DFT results

compound, space group, case, measured, method, volume per atom [Å³ per atom]
LiSAF (LiSrAlF₆), #149, -, -, DFT-PBEsol, 13
USi₂B₂, #139, -, -, DFT-r2SCAN, 13
PtHfSi, #216, -, PtHfSi (Pnma): volume 15.91 Å³/atom (diffraction), PET-OMAD-S (machine-learned potential), 18
InScN₂, #123, -, -, DFT (LDA), 12
w-aluminum nitride, -, at 10 GPa, AlN (P63mc) at ambient pressure: volume 10.43 Å³/atom (diffraction), MEAM (force field), 10
Co3CuAg2Sn2, Pmm2, -, -, DFT-PBEsol, 14
D022 TaAl3, I4/mmm, -, "volume 15.75 Å³/atom (293 K, diffraction)", DFT-PBE, 16
Pb₃Sr₃BaSi, #44, -, -, DFT-r2SCAN, 36